First-principles data

r2SCAN meta-GGA predicts that rock-salt ZrN (Fm-3m) has a volume of 12 Å³/atom. Experiment gives it a volume of 11.99 Å³/atom (diffraction).
r2SCAN meta-GGA gives In<sub>3</sub>NiRh<sub>2</sub>Y<sub>3</sub> (P-62m, hexagonal) an electrons per atom (filled shells, Y 4d) of 2.0, a band centre from the Fermi level (filled shells, Y 4d) of -2.29 eV, an electrons per atom (filled shells, Ni 3d) of 8.9, a band centre from the Fermi level (filled shells, Ni 3d) of -1.65 eV, an electrons per atom (filled shells, Rh 4d) of 8.5 and a band centre from the Fermi level (filled shells, Rh 4d) of -2.23 eV.
r2SCAN meta-GGA gives L11 PdPt a bulk modulus of 210 GPa.
HSE06+SOC gives electrons in Na2HPO3 (P21/c) a highest power factor over relaxation time (300 K) of 7.5 ×10¹⁰ W/(m K² s), a highest power factor over relaxation time (600 K) of 16 ×10¹⁰ W/(m K² s) and a highest power factor over relaxation time (900 K) of 21 ×10¹⁰ W/(m K² s).
r2SCAN+SOC predicts that holes in Ca(HSeO<sub>3</sub>)<sub>2</sub>·H<sub>2</sub>O (P-1, triclinic) (remark: The holes are so heavy that they may hop rather than move in bands, which the calculation assumes) has a Seebeck coefficient at 300 K (doping 1e+18 per cm³) of 734 μV/K, a Seebeck coefficient at 300 K (doping 1e+19 per cm³) of 536 μV/K, a Seebeck coefficient at 300 K (doping 1e+20 per cm³) of 337 μV/K and a Seebeck coefficient at 300 K (doping 1e+21 per cm³) of 135 μV/K.
r2SCAN+U+rVV10 gives I<sub>6</sub>MnNp (P-31m, trigonal) a density of 5.38 g/cm³ and a formation energy with spin-orbit coupling of -0.988 eV/atom.
r2SCAN+rVV10 gives AuCoCuSe<sub>3</sub> (Pca2<sub>1</sub>, orthorhombic) a calculated band gap of 0.0 eV.
r2SCAN+rVV10 gives Sr6N2Po3 (I4/mmm) a mean Bader basin volume (Sr) of 20.8 Å³, a mean Bader basin volume (N) of 24.1 Å³ and a mean Bader basin volume (Po) of 58.7 Å³.
r2SCAN+rVV10 with HSE06 band edges gives the point defect H_i in Cu2 Hg1 Sn1 Te4 (I-42m, no. 121) a transition level above valence band (+1/0) of 0.38 eV and a transition level below conduction band (+1/0) of 0.01 eV.
r2SCAN meta-GGA gives Fe<sub>3</sub>Pt (Fm-3m, cubic) a log moment slope with log volume of 0.40.
HSE06+SOC gives electron transport in CdKSb (P4/nmm, tetragonal) a Seebeck coefficient at 300 K (doping 1e+18 per cm³) of -240 μV/K, a Seebeck coefficient at 300 K (doping 1e+19 per cm³) of -192 μV/K and a Seebeck coefficient at 300 K (doping 1e+20 per cm³) of -47 μV/K.
HSE06 hybrid DFT gives the AgCa<sub>2</sub>In(110) surface (Pmma, orthorhombic) (9.1-Å-thick slab) a work function of 3.1 eV.
r2SCAN meta-GGA predicts that Ag<sub>3</sub>Cu<sub>4</sub>Pt (Pmm2, orthorhombic) (+0.5% (100) biaxial strain) has a calculated band gap of 0.0 eV.
GW (G₀W₀@r2SCAN) gives AgCuCdSiSe4 (I-4) a quasiparticle weight at valence top of 0.71 and a quasiparticle weight at conduction bottom of 0.77.
r2SCAN+rVV10 predicts that GaZr4S8 (R-3m) has a plasma frequency of 2.08 eV, a rms Fermi velocity of 3.52 ×10⁵ m/s, a resistivity times mean free path of 42.1 ×10⁻¹⁶ Ω m², a lowest plasma frequency of 0.96 eV, a highest plasma frequency of 2.46 eV and a resistivity times mean free path along best axis of 30.8 ×10⁻¹⁶ Ω m².
r2SCAN meta-GGA predicts that NiPtRh (Cmcm, orthorhombic) has a volume of 13 Å³/atom.